DFT (PBE) gives B2 ZrRu a volume of 17 Å³ per atom. As measured, ZrRu (Pm-3m) has a volume of 17.21 Å³/atom (diffraction).
DFT (PBEsol) gives CuAu-ordered GaAs0.5Sb0.5 a volume of 26 Å³ per atom.